{"compound": "CaAgTeI", "space_group": "R3̄m", "method": "r2SCAN+D3(BJ)", "volume [Å³ per atom]": 32.2}
{"compound": "CoRu₅Sn₆", "space_group": "C2/m", "method": "r2SCAN meta-GGA", "remark": "doubtful", "volume [Å³ per atom]": 19.4}
{"compound": "Na₂CeCl₅", "space_group": "Cmcm", "method": "r2SCAN+U", "volume [Å³ per atom]": 31.8}
{"compound": "Cd₂ZnTe₂S", "space_group": "Cmc2₁", "method": "r2SCAN+rVV10", "volume [Å³ per atom]": 28.7}
{"compound": "fluorite zirconia", "method": "SOGGA11", "volume [Å³ per atom]": 10.9, "measured": "volume 11.34 Å³/atom (diffraction)"}
{"compound": "W2IrPt", "space_group": "Pmm2", "system": "3 + 3 superlattice", "method": "DFT (PBEsol)", "volume [Å³ per atom]": 14.9}
{"compound": "tristrontium uranate", "space_group": "P2₁/c", "method": "r2SCAN+U", "volume [Å³ per atom]": 16.2, "measured": "volume 16.09 Å³/atom (diffraction)"}
{"compound": "majindeite (Mg₂Mo₃O₈)", "method": "r2SCAN meta-GGA", "volume [Å³ per atom]": 11.4, "measured": "volume 10.93 Å³/atom (293 K, diffraction)"}